Simulation summary

LDA predicts that In2AlGaTe4 (I-42m) has a lowest zone-centre optic mode frequency (negative when imaginary) of -28.63 cm-1.
r²SCAN+U predicts that Bi2NiO6 (P42/mnm, no. 136) has a root-mean-square displacement of Bi along one axis at 0 K of 0.027 Å, a root-mean-square displacement of Ni along one axis at 0 K of 0.039 Å and a root-mean-square displacement of O along one axis at 0 K of 0.059 Å.
r²SCAN+rVV10 predicts that Cs3KAu2Br2 (P4/mmm, no. 123) has a shear modulus G of 11 GPa and a Young's modulus E of 28 GPa.
PBEsol predicts that Mg3HgN2O (P4/mmm, no. 123) has a G_VRH of 65.42 GPa, a modulus of elasticity (Hill average) of 166.6 GPa, a C11 of 219.4 GPa, a C12 of 54.16 GPa, a C13 of 64.12 GPa and a C33 of 315.8 GPa.
r²SCAN gives Sm2AlGe6 (C2/m, no. 12) an E_form of -0.48 eV atom⁻¹.
r²SCAN+rVV10 predicts that Ba6PtP (C2/m, no. 12) has an elastic tensor component C46 of -1.5 GPa.
r²SCAN+rVV10 predicts that BaCaAsI (R3m, no. 160) has an electron effective mass in the ab plane of 0.46 m_e and an electron effective mass along [001] of 0.47 m_e.
LDA predicts that tetragonal TaNi3 has a volume of 11.6 Å³ per atom. In the lab, it shows a volume of 12.26 Å³/atom (diffraction).
r²SCAN+rVV10 with HSE06 band edges gives a vacant cadmium site in Cd2Sn2SbP3 (C2, no. 5) (remark: further charges may be stable) an emission FWHM at 300 K for electron capture in charge state -1 of 0.21 eV.
HSE06 with spin–orbit coupling gives holes in CaAlSiH (P3m1) a maximum power factor divided by relaxation time at 300 K of 5.4 ×10¹⁰ W/(m K² s), a maximum power factor divided by relaxation time at 600 K of 21 ×10¹⁰ W/(m K² s) and a maximum power factor divided by relaxation time at 900 K of 48 ×10¹⁰ W/(m K² s).
r²SCAN shifted to the HSE06 gap gives Y3In5S12 (P21/m, no. 11) a calculated absorption onset relative to the band gap of 0.11 eV, a direct-transition absorption onset at α = 10 × 10⁴ cm⁻¹ of 3.07 eV, an α_dir(589 nm) of 0.00 per μm and a maximum theoretical PV efficiency for a 0.5-micrometer-thick absorber (direct absorption only) of 10.5 %.
r²SCAN+rVV10 gives C28H14I2N4S12 (P-1) an average atomic basin volume of carbon from Bader analysis of 9.9 Å³, an average atomic basin volume of hydrogen from Bader analysis of 6.2 Å³, an average atomic basin volume of nitrogen from Bader analysis of 21.5 Å³, an average atomic basin volume of sulfur from Bader analysis of 23.7 Å³ and an average atomic basin volume of iodine from Bader analysis of 42.4 Å³.
r²SCAN predicts that MgCd2PuO6 (R3, no. 146) has a Pu atomic magnetic moment μ(Pu) of 2.08 μ_B.
r²SCAN with spin–orbit coupling gives rhodium monosilicide (RhSi) (Pnma, no. 62) (remark: The undoped crystal's own electrons and holes change the coefficient by 10 μV/K or more up to 10²¹ per cm³ at 300 K, up to 10²¹ at 600 K and up to 10²¹ at 900 K, and the second set's often at heavier doping and lower temperature too. Those values, of which some even have their sign reversed, hang on the overlap, and on giving electrons and holes the same relaxation time. HSE06 gives these bands no gap) a Seebeck tensor component Scc at 300 K without doping of 19 μV K⁻¹, a Seebeck tensor component Scc at 600 K without doping of 29 μV K⁻¹ and a Seebeck tensor component Scc at 900 K without doping of 33 μV K⁻¹.
r²SCAN+rVV10 predicts that P-3m1 NiTe2(0001) on C2/m Ni3Sn4(20-1) has an ideal work of separation (W_sep) of 1.24 J m⁻², a shortest interatomic distance across the interface of 2.54 Å and a work function difference (NiTe2 minus Ni3Sn4) of 0.30 eV.
MVS predicts that Y2Pt2In3 (001) (C2/m, no. 12) (13.6 Å slab) has a workfunction of 4.13 eV.